Calculations on rutile O₂Sn with HSE06+D3 yield an isotropic shear modulus of 103 GPa, an isotropic Young's modulus of 267 GPa, an isotropic Poisson's ratio of 0.300, an elastic constant C11 of 270 GPa, an elastic constant C12 of 190 GPa and an elastic constant C13 of 163 GPa. Measurements on it find a shear modulus of 101.8 GPa (rutile), a Young's modulus of 262 GPa (single crystal, Voigt-Reuss-Hill average of ultrasonic elastic constants), a Poisson's ratio of 0.29 (single crystal, Voigt-Reuss-Hill average of ultrasonic elastic constants), a C11 of 261.7 GPa (cassiterite (rutile structure), 298 K), a C12 of 177.2 GPa (cassiterite (rutile structure), 298 K) and a C13 of 155.5 GPa (single crystal).
Calculations on NaI (Fm-3m) with PBE+D3 yield an isotropic shear modulus of 10.6 GPa, an isotropic Young's modulus of 26.7 GPa, an isotropic Poisson's ratio of 0.265, an elastic constant C11 of 42.0 GPa, an elastic constant C12 of 7.4 GPa and an elastic constant C13 of 7.4 GPa. In experiments on NaI (Fm-3m), the shear modulus is 8.4 GPa, the Young's modulus is 21.85 GPa (NaCl structure, polycrystal, 298 K, Voigt-Reuss-Hill average of single-crystal constants, from single-crystal elastic constants), the Poisson's ratio is 0.27 (polycrystal, 298 K), the C11 is 30.07 GPa (cubic, single crystal, 300 K) and the C12 is 9 GPa (cubic, single crystal, 298 K).
With BEEF-vdW, we obtain for rutile GeO₂ (P4₂/mnm) an isotropic shear modulus of 122 GPa, an isotropic Young's modulus of 304 GPa, an isotropic Poisson's ratio of 0.242, an elastic constant C11 of 252 GPa, an elastic constant C12 of 135 GPa and an elastic constant C13 of 145 GPa. In experiments on it, the shear modulus is 150.8 GPa (rutile structure, 298 K, isotropic average), the Young's modulus is 378 GPa (tetragonal, isotropic average), the Poisson's ratio is 0.26 (tetragonal), the C11 is 337.2 GPa (single crystal, ultrasonics), the C12 is 188.2 GPa (rutile structure, 298 K) and the C13 is 187.4 GPa (rutile structure, 298 K).
With r2SCAN0, we obtain for L12 CoPt₃ an isotropic shear modulus of 97.0 GPa, an isotropic Young's modulus of 256 GPa, an isotropic Poisson's ratio of 0.320, an elastic constant C11 of 318 GPa, an elastic constant C12 of 196 GPa and an elastic constant C13 of 196 GPa. In experiments on it, the C11 is 297 GPa (L12 ordered (Cu3Au type), single crystal, 300 K, inelastic neutron scattering).
With HSE06+D3, we obtain for B2 AlNi (Pm-3m) an isotropic shear modulus of 96.1 GPa, an isotropic Young's modulus of 247 GPa, an isotropic Poisson's ratio of 0.284, an elastic constant C11 of 264 GPa, an elastic constant C12 of 154 GPa and an elastic constant C13 of 154 GPa. Experiment gives it a shear modulus of 71.5 GPa (B2, 298 K), a Young's modulus of 206 GPa (B2), a Poisson's ratio of 0.318 (ultrasonic pulse-echo), a C11 of 212 GPa and a C12 of 135.4 GPa (single crystal).
With vdW-DF-cx, we obtain for B₆Eu (Pm-3m) an isotropic shear modulus of 105 GPa, an isotropic Young's modulus of 256 GPa, an isotropic Poisson's ratio of 0.225, an elastic constant C11 of 442 GPa, an elastic constant C12 of 12.4 GPa and an elastic constant C13 of 12.4 GPa. Experimentally, it has a C11 of 415 GPa (single crystal, 200 K, ultrasonic) and a C12 of 42 GPa (single crystal, 200 K, ultrasonic).
With MS2, we obtain for β-HPd an isotropic shear modulus of 45.1 GPa, an isotropic Young's modulus of 126 GPa, an isotropic Poisson's ratio of 0.395, an elastic constant C11 of 234 GPa, an elastic constant C12 of 181 GPa and an elastic constant C13 of 181 GPa.
With revPBE+D3, we obtain for zinc-blende AlP (F-43m) an isotropic shear modulus of 46.8 GPa, an isotropic Young's modulus of 120 GPa, an isotropic Poisson's ratio of 0.282, an elastic constant C11 of 133 GPa, an elastic constant C12 of 71.5 GPa and an elastic constant C13 of 71.5 GPa.
Calculations on chalcopyrite AgGaSe₂ (I-42d) with r2SCANh yield an isotropic shear modulus of 17.9 GPa, an isotropic Young's modulus of 48.8 GPa, an isotropic Poisson's ratio of 0.360, an elastic constant C11 of 77.8 GPa, an elastic constant C12 of 50.1 GPa and an elastic constant C13 of 50.4 GPa. In the lab, AgGaSe2 (I-42d) shows a C11 of 80.1 GPa (inelastic neutron scattering), a C12 of 51.6 GPa (inelastic neutron scattering) and a C13 of 52.6 GPa (inelastic neutron scattering).
Calculations on rock-salt ZrC (Fm-3m) with BEEF-vdW yield an isotropic shear modulus of 162 GPa, an isotropic Young's modulus of 392 GPa, an isotropic Poisson's ratio of 0.205, an elastic constant C11 of 463 GPa, an elastic constant C12 of 101 GPa and an elastic constant C13 of 101 GPa. Experimentally, it has a shear modulus of 168 GPa (average shear modulus), a Young's modulus of 388 GPa (cubic, NaCl-type), a Poisson's ratio of 0.191, a C11 of 472 GPa (rock salt, single crystal) and a C12 of 98.7 GPa (cubic, single crystal, 298 K).
With revPBE, we obtain for BrNaO₃ (P2₁3) an isotropic shear modulus of 11.0 GPa, an isotropic Young's modulus of 27.3 GPa, an isotropic Poisson's ratio of 0.234, an elastic constant C11 of 31.1 GPa, an elastic constant C12 of 10.0 GPa and an elastic constant C13 of 10.0 GPa. Experiment gives it a shear modulus of 16.68 GPa (cubic, single crystal, 298 K, Hill average of single-crystal constants, adiabatic, ultrasonic pulse), a Poisson's ratio of 0.265 (cubic, single crystal, 298 K, Hill average of single-crystal constants, adiabatic, ultrasonic pulse), a C11 of 57.3 GPa (single crystal) and a C12 of 19.1 GPa (cubic, single crystal, 298 K).
Calculations on CoFe₂O₄ (Imma) with r2SCANh yield an isotropic shear modulus of 73.5 GPa, an isotropic Young's modulus of 197 GPa and an isotropic Poisson's ratio of 0.337. As measured, CoFe2O4 (Fd-3m) has a Poisson's ratio of 0.307 (polycrystal, 95% dense, ultrasonic longitudinal and transverse speeds).
With optB86b-vdW, we obtain for spinel ZnGa2O4 (Fd-3m) an isotropic shear modulus of 79.3 GPa, an isotropic Young's modulus of 207 GPa, an isotropic Poisson's ratio of 0.306, an elastic constant C11 of 244 GPa, an elastic constant C12 of 145 GPa and an elastic constant C13 of 145 GPa. Measurements on ZnGa2O4 (Fd-3m) find a Young's modulus of 227 GPa (polycrystal).
With BEEF-vdW, we obtain for half-Heusler BiLaPd an isotropic shear modulus of 29.1 GPa, an isotropic Young's modulus of 75.9 GPa, an isotropic Poisson's ratio of 0.303, an elastic constant C11 of 110 GPa, an elastic constant C12 of 41.2 GPa and an elastic constant C13 of 41.2 GPa. Measurements on it find a Young's modulus of 83 GPa (half-Heusler, polycrystal, spark plasma sintered, PEM).
Calculations on CsCl-type CsBr (Pm-3m) with rev-vdW-DF2 yield an isotropic shear modulus of 10.3 GPa, an isotropic Young's modulus of 25.5 GPa, an isotropic Poisson's ratio of 0.242, an elastic constant C11 of 31.6 GPa, an elastic constant C12 of 8.8 GPa and an elastic constant C13 of 8.8 GPa. When it is measured, the shear modulus is 8.6 GPa, the Young's modulus is 22.2 GPa (polycrystal, 300 K, Hill average computed from single-crystal elastic constants), the Poisson's ratio is 0.266 (polycrystal, 293 K, Hill average computed from single-crystal elastic constants), the C11 is 31 GPa (CsCl structure, single crystal, 298 K, adiabatic, ultrasonic) and the C12 is 8.4 GPa (CsCl structure, single crystal, 298 K, adiabatic, ultrasonic).
Calculations on cubic perovskite Cl₃MnTl (Pm-3m) with revPBE yield an isotropic shear modulus of 13.7 GPa, an isotropic Young's modulus of 35.3 GPa, an isotropic Poisson's ratio of 0.293, an elastic constant C11 of 45.0 GPa, an elastic constant C12 of 20.2 GPa and an elastic constant C13 of 20.2 GPa.